monoclinic LaTa3O9 (P21/m) | r²SCAN | volume 13.2 Å³/atom [measured: LaTa3O9 (Pnma): volume = 12.11 Å³/atom (diffraction)]
monoclinic CaHf2Zr3N6 (C2/m) | r²SCAN | interband ε2 (3 eV) 1.8 | interband ε2 (5 eV) 4.3
monoclinic gallium vanadate (Cc) | r²SCAN | magnetic moment 0.00 μB/atom
amorphous Ta95Hf5 oxide | r2SCAN+rVV10 (remark: a learned potential made the glass) | density 7.657 g/cm³ | Young's modulus 107.378 GPa | mean coordination of the cations 5.785 | mean bond length 1.973 Å | formation energy -3.056 eV/atom
monoclinic Hf4FeCoP2 (Pm) | r²SCAN | electrons per atom (filled shells, Hf 5d) 3.1 | band centre from the Fermi level (filled shells, Hf 5d) -2.36 eV | electrons per atom (filled shells, Fe 3d) 6.8 | band centre from the Fermi level (filled shells, Fe 3d) -2.22 eV | electrons per atom (filled shells, Co 3d) 7.9 | band centre from the Fermi level (filled shells, Co 3d) -1.87 eV
tetragonal Sm4Co3Ga16 (P4/mmm) | r²SCAN | elastic constant (C11) 182 GPa | elastic constant (C12) 62.0 GPa | elastic constant (C13) 44.9 GPa | elastic constant (C33) 182 GPa | elastic constant (C44) 59.5 GPa | elastic constant (C66) 81.8 GPa
orthorhombic Al2SeF4 (Cmcm) | r2SCAN+rVV10 | calculated band gap 2.82 eV
MgCd2ZnTe4 (Pmm2) | GGA-PBEsol | formation energy -0.49 eV/atom
orthorhombic Sc2Ni2Cd3 (Cmmm) | r²SCAN | bulk modulus 78 GPa
Mg2PN3 (Cmc21), at 300 K | r²SCAN | lattice thermal conductivity (a) 23 W/(m K) | lattice thermal conductivity (b) 29 W/(m K) | lattice thermal conductivity (c) 32 W/(m K)
FrNbTe3 (P63mc) | r2SCAN+rVV10 | permittivity at 633 nm (ε1) 2.1 | permittivity at 633 nm (ε2) 6.7
L12 scandium trialuminide | GGA-PBEsol | density of states within about 0.4 eV of the Fermi level 0.329 states/eV per atom | shear modulus (Hill average) 75.42 GPa | Young's modulus (Hill average) 177.7 GPa | elastic constant C11 189.6 GPa | elastic constant C12 43.08 GPa | elastic constant C44 76.88 GPa [measured: shear modulus = 68 GPa (L1_2, 298 K), Young's modulus = 166 GPa (L1_2, 298 K)]
tetragonal zinc germanium arsenide (P-4m2), 600 K | r²SCAN | median free path (heat carriers) 85 nm | median speed (heat carriers) 2.6 km/s | median lifetime (heat carriers) 33 ps
monoclinic Ag2MnInO4 (C2/m) | DFT-LDA | density of states within about 0.4 eV of the Fermi level 0.173 states/eV per atom | largest spin moment on one atom 3.352 μB
rhombohedral CdAlBiTe (R3m) | r2SCAN + SOC (remark: The undoped crystal's own electrons and holes change the coefficient by 10 μV/K or more up to 10¹⁸ per cm³ at 300 K, up to 10¹⁹ at 600 K and up to 10¹⁹ at 900 K, and the second set's often at heavier doping and lower temperature too. Those values, of which some even have their sign reversed, hang on the gap, and on giving electrons and holes the same relaxation time. r2SCAN can close a real gap. HSE06 gives these bands a gap of 0.08 eV) | undoped Seebeck coefficient with scattering by density of states (600 K) -54 μV/K | undoped Seebeck coefficient with scattering by density of states (900 K) -36 μV/K
cubic MgMnO2 (Fd-3m) | r2SCAN+U | formation energy -2.49 eV/atom
InGaN2 (Pmc21), electrons | HSE06 + SOC | Seebeck coefficient at 300 K (doping 1e+18 per cm³) -242 μV/K | Seebeck coefficient at 300 K (doping 1e+19 per cm³) -87 μV/K | Seebeck coefficient at 300 K (doping 1e+20 per cm³) -23 μV/K
K3TmV2O8 (P-3m1) | HSE (remark: 4f levels left out) | calculated band gap 4.98 eV
Na5H4F (R-3m) | r²SCAN | electron effective mass 0.51 m_e
tetragonal CaSc4Al5 (P4/mmm) | r²SCAN | unscreened plasma energy of free electrons 3.28 eV | least unscreened plasma energy over polarisations 2.00 eV | lowest plasmon 13.99 eV | plasmonic quality −ε1/ε2 at 633 nm 0.06 | sunlight absorbed by an opaque piece 43 % | daylight through a 10 nm film 19 %
triclinic CaNbF6 (P-1) | r²SCAN | site moments (Nb) 0.49 μB
tetragonal BaMg2LaFe (P4/mmm), Pmmm configuration | r²SCAN | density of states within about 0.4 eV of the Fermi level 0.818 states/eV per atom | energy relative to the P4/mmm order 0.002 meV/atom
Mn2FeIr (I4/mmm) | r2SCAN + SOC | orbital moments (spins along a, Mn) 0.041 μB | orbital moments (spins along a, Fe) 0.060 μB | orbital moments (spins along c, Fe) 0.067 μB | orbital moments (spins along c, Ir) 0.002 μB
FeGa2Se4 (P-42m) | r²SCAN | energy above hull 3 meV/atom | cohesive energy 3.54 eV/atom | density 5.00 g/cm³